{"formula": "intermetallic FeCo5Ga4", "sg": "P4/mmm", "xc": "DFT-r2SCAN", "density ρ [g/cm^3]": 8.98, "E_hull (compound itself excluded from the hull) [meV atom⁻¹]": 14, "E_coh per atom [eV atom⁻¹]": 4.17, "N(E_F) [per eV per atom]": 0.26}
{"formula": "BiGa2Al(BO3)4", "sg": "C2", "xc": "DFT-r2SCAN", "remark": "signs depend on the cell's orientation", "piezoelectric stress constant (e34) [C m⁻²]": -0.45, "piezoelectric stress constant (e36) [C m⁻²]": 0.11}
{"formula": "C6H12O4·H2O", "sg": "C2", "xc": "DFT-HSE06", "calculated E_g (direct) [eV]": 7.77, "calculated fundamental gap including spin–orbit effects [eV]": 7.42}
{"formula": "Sr2La2Cr3MoO12", "sg": "C2/m", "xc": "r2SCAN+U", "density-of-states mass of conduction electrons [m0]": 3.3, "effective density of states in the conduction band at 300 K [per cm³]": 1.5e+20, "energy separation to the next conduction band of the same spin [eV]": 0.05, "spin splitting between the conduction band edges [eV]": 0.70, "effective hole mass [m0]": 3.4, "hole density-of-states effective mass [m0]": 5.7}
{"formula": "Sc2O2Se", "sg": "P-3m1", "xc": "HSEsol", "average electron effective mass [m0]": 0.68}
{"formula": "Ag10Si4O13", "sg": "P-1", "xc": "DFT-r2SCAN", "hull distance [meV atom⁻¹]": 23, "E_coh per atom [eV atom⁻¹]": 4.53, "density ρ [g/cm^3]": 6.32}
{"formula": "Sr2YTaO6", "sg": "P21/c", "xc": "DFT-r2SCAN", "calculated direct band gap with SOC [eV]": 4.42, "measured": "band gap = 4.7 eV (powder, diffuse reflectance)"}
{"formula": "Ba2In7Ga", "sg": "P-4m2", "xc": "DFT-r2SCAN", "NN In–In separation [Å]": 2.84, "NN In–Ga separation [Å]": 2.89, "NN Ba–In separation [Å]": 3.79}
{"formula": "intermetallic MnMo7", "sg": "P4/mmm", "case": "+0.8% isotropic strain within the (100) plane", "xc": "DFT-r2SCAN", "magnetic moment [Bohr magnetons per atom]": 0.27}
{"formula": "bilayer As2Te2Se", "xc": "r2SCAN+rVV10", "out-of-plane interlayer force constant per unit area [GPa/nm]": 39.3, "shear stiffness [GPa/nm]": 12.9, "vdW gap between facing atomic planes [Å]": 3.291}
{"formula": "RbSb2Se4", "sg": "P-1", "xc": "r2SCAN+rVV10", "G [GPa]": 11.6, "Young's modulus of elasticity [GPa]": 29.7, "Poisson's ratio": 0.28, "density ρ [g/cm^3]": 5.12, "bulk modulus [GPa]": 20.1, "A_U": 2.9}
{"formula": "rhodium(100) [Fm-3m]/zinc gallate (100) [Fd-3m] interface", "xc": "r2SCAN+rVV10", "shortest interfacial contact distance [Å]": 1.99, "interface dipole (ID) [eV]": -0.424}